Simulation summary

formula  symmetry  case  theory  remark  result  measured
tetragonal ordered Sc0.75Al0.25N  I4/mmm, #139  -1% equibiaxial strain in (001)  PBEsol  -  volume 10.4 Å³/atom  -
tetragonal KLaHf2O6  P4/mmm, #123  -  HSE06  -  theoretical band gap 4.91 eV  -
hexagonal TcCo2Pd2  P63/mmc, #194  -  r²SCAN  -  density 10.69 g/cm³; energy above competing phases 113 meV/atom; cohesive energy 4.72 eV/atom; states at Fermi level 0.65 per eV per atom  -
RuPd  P4/mmm  -  PET-OMAD-S (machine-learned potential)  -  volume 13.9 Å³/atom  -
hexagonal BN  P-6m2, #187  -  GFN1-xTB (tight binding)  -  theoretical band gap 3.97 eV  optical gap = 6.04 eV (deep-UV cryogenic micro-photoluminescence of the exciton)
tetragonal AgO  P42/mmc, #131  wavelength: 633, thickness: 10  r2SCAN, for the best-conducting or the mean polarisation  -  energy of the lowest plasmon for the best-conducting or the mean polarisation 1.63 eV  -
hexagonal ordered Rb0.5K0.5Te  P63/mmc, #194  -  HSE06  -  theoretical least direct gap 1.46 eV  -
rhombohedral Na2BeF4  R-3, #148  -  r2SCAN+rVV10  -  static dielectric constant 4.4  -
trigonal LiYMgAs2  P3m1, #156  -  HSE06  without LO-TO splitting  highest zone-center phonon frequency 359 cm-1  -
monoclinic NaCa2ScO4  Cm, #8  -  HSE06  -  theoretical least direct gap 5.42 eV  -
trigonal Nb4Ru2CN  P-3m1, #164  -  r²SCAN  -  lowest optical phonon at the zone centre (negative if imaginary) 43.00 cm⁻¹  -
tetragonal SmZn2Ga2  I4/mmm, #139  -  r²SCAN  4f moments left out  net magnetic moment 0.00 μB/atom  -